[r2SCAN meta-GGA] tetragonal CuAl2 (I4/mmm, no. 139): λ at the reflectance dip = 520 nm, reflectivity at the dip = 71 %
[r2SCAN+U] Ca2TaMoO6 (C2/m): magnitude of the Mo spin magnetic moment with spin-orbit coupling = 1.68 Bohr magnetons
[r2SCAN meta-GGA] orthorhombic Sc3AgGa (Cmcm, no. 63): per-atom electron population of the occupied Sc(3d) states = 1.8, centroid of the occupied Sc 3d PDOS (EF = 0) = -1.40 eV, per-atom electron population of the occupied Ag(4d) states = 9.7, centroid of the occupied Ag 4d PDOS (EF = 0) = -5.33 eV, per-atom electron population of the occupied Ga(4s) states = 1.3, centroid of the occupied Ga 4s PDOS (EF = 0) = -6.39 eV
[r2SCAN meta-GGA] rhombohedral AlTi4S8 (R-3m, no. 166): electric field gradient Vzz at Al = 0.29 ×10²¹ V/m², aluminum electric field gradient (EFG) asymmetry parameter = 0.08, Al NQCC (absolute value) = 1.03 MHz, position of the highest-frequency peak in the aluminum NQR spectrum = 0.309 MHz
[r2SCAN+U] monoclinic Ba3PaPu2O9 (C2/m, no. 12): per-atom electron population of the occupied Ba(5p) states = 5.9, VBM-referenced center of mass of the occupied Ba 5p partial DOS = -13.85 eV, per-atom electron population of the occupied Pa(6d) states = 1.7, VBM-referenced center of mass of the occupied Pa 6d partial DOS = -5.39 eV, per-atom electron population of the occupied Pa(5f) states = 1.5, VBM-referenced center of mass of the occupied Pa 5f partial DOS = -4.17 eV
[r2SCAN meta-GGA] tetragonal MoPt6Zn (P4/mmm, no. 123): free-carrier plasma frequency = 3.39 eV, root mean square (RMS) electron velocity on the Fermi surface = 3.58 ×10⁵ m/s, ρλ = 17.3 ×10⁻¹⁶ Ω m², minimum plasma frequency = 2.29 eV, maximum Drude plasma frequency = 3.82 eV, ρλ along the most favorable axis = 13.7 ×10⁻¹⁶ Ω m²
[MVS] C14H24Sn2 (C2/m) (remark: doubtful): electron effective mass = 2.68 m_0
[r2SCAN with HSE06 band edges] rhombohedral BaMg3(CO3)4 (R32, no. 155), F_O defect, site 9e at 0.87 0 0.5: (+1/0) thermodynamic transition level above the valence band edge = 3.49 eV, (+1/0) thermodynamic transition level below the conduction band edge = 3.32 eV, (0/-1) thermodynamic transition level above the valence band edge = 4.14 eV, (0/-1) thermodynamic transition level below the conduction band edge = 2.68 eV
[r2SCAN meta-GGA] tetragonal CeFe2Si2 (I4/mmm, no. 139): imaginary dielectric function ε2 (interband only) at 0.5 eV = 54, imaginary dielectric function ε2 (interband only) at 0.75 eV = 52, imaginary dielectric function ε2 (interband only) at 1 eV = 40, imaginary dielectric function ε2 (interband only) at 1.25 eV = 31, imaginary dielectric function ε2 (interband only) at 1.5 eV = 23, imaginary dielectric function ε2 (interband only) at 2 eV = 16
[r2SCAN meta-GGA] hexagonal ThRu3B2 (P6/mmm, no. 191): incompressibility = 243 GPa
[r2SCAN meta-GGA] cubic Mg3NF3(110) surface (Pm-3m, no. 221), outermost layer half a layer of Mg2F2, subsurface MgNF, from the bulk band edges: E_vac − E_VBM = 3.77 eV
[revPBE] GaV4S8 (F-43m): incompressibility = 67 GPa [lab value: bulk modulus 116.3 GPa (single crystal, 295 K, single-crystal synchrotron X-ray diffraction in a diamond anvil cell)]
[r2SCAN meta-GGA] Ti2AlN MAX phase, As at infinite dilution (remark: it replaces Al; with a chemical potential of -0.78 eV for the replaced atom): E_sol relative to the pure solute element = -1.08 eV
[r2SCAN meta-GGA] monoclinic NaY2IrO6 (P2_1/c, no. 14): largest sphere-integrated spin magnetic moment = 0.84 Bohr magnetons, energy difference E_non-AM − EAM between the most stable non-altermagnetic and altermagnetic orders = -9.7 meV per magnetic atom
[r2SCAN meta-GGA] MgTiMoO6 (P42nm): mean atoms-in-molecules (AIM) basin volume for Mg = 4.6 Å³, mean atoms-in-molecules (AIM) basin volume for Ti = 6.8 Å³, mean atoms-in-molecules (AIM) basin volume for Mo = 8.4 Å³, mean atoms-in-molecules (AIM) basin volume for O = 12.8 Å³
[r2SCAN meta-GGA] hexagonal GdNi2Sn (P6_3/mmc, no. 194): total magnetic moment per atom = 1.81 μB/atom
[r2SCAN+rVV10] trigonal Te (10-10) on tetragonal SnO2 (101): interface separation energy = 0.476 J/m², shortest nearest-neighbour distance across the interface = 2.14 Å, potential step due to the interface dipole = -1.07 eV
[r2SCAN+rVV10 shifted to the HSE06 gap] triclinic C14H19IN2 (P-1, no. 2): photon energy hν at the 1 per micron onset of direct absorption = 4.65 eV, computed onset energy in excess of the band gap Eg = 0.03 eV, photon energy hν at the 10 per micron onset of direct absorption = 4.71 eV, α_direct at λ = 589 nm = 0.00 per μm, photovoltaic efficiency limit of a 0.5 μm film from direct optical transitions = 0.0 %
[r2SCAN meta-GGA] YbCdPb (P-62m): largest phonon frequency in the Brillouin zone = 135 cm⁻¹, average phonon frequency ⟨ω⟩ = 76 cm⁻¹, first-moment Debye temperature = 146 K, max. phononic bandgap width = 0 cm⁻¹, zero-point energy (ZPE) = 14.1 meV atom⁻¹, constant-volume specific heat (Cv, 298 K) = 0.150 J/(g K)
[mBEEF] trigonal HfTiAsP (P-3m1, no. 164), Pb_As defect, 1 in 8 (remark: doubtful: it includes the strain energy of another functional's geometry): substitutional energy = 2.29 eV
[HSE06 hybrid DFT] 2H-WSe2 (P6_3/mmc, no. 194), Rh_W defect: ZPL energy for hole capture by the -1 charge state = 0.81 eV, lattice reorganization energy λ (h⁺ capture, initial q = -1) = 0.15 eV, mean phonon energy Eph for capture of a hole by the -1 charge state = 14 meV, classical hole capture barrier from the configuration coordinate diagram (initial charge -1) = 0.74 eV, vertical emission energy for radiative hole capture by the -1 state = 0.66 eV, spectral width of the emission at T = 300 K (h⁺ capture, initial q = -1) = 0.21 eV
[r2SCAN meta-GGA] rhombohedral Pt4SiGe3 (R3m, no. 160), on the lattice of Sn4SiGe3 (remark: doubtful: a control may not isolate what it is meant to, or may not be quite as described; without LO-TO splitting): highest Γ-point phonon frequency = 288 cm⁻¹
[r2SCAN meta-GGA] rhombohedral Am2BrF4 (R-3m, no. 166): net magnetization = 1.25 T, P(EF) = 100 %
[r2SCAN+rVV10] monoclinic KLiY2Ge2S6 (P2_1/m, no. 11): D_calc = 3.28 g/cm³, energy above the convex hull of competing phases = 85 meV atom⁻¹, cohesive energy of the solid = 4.64 eV atom⁻¹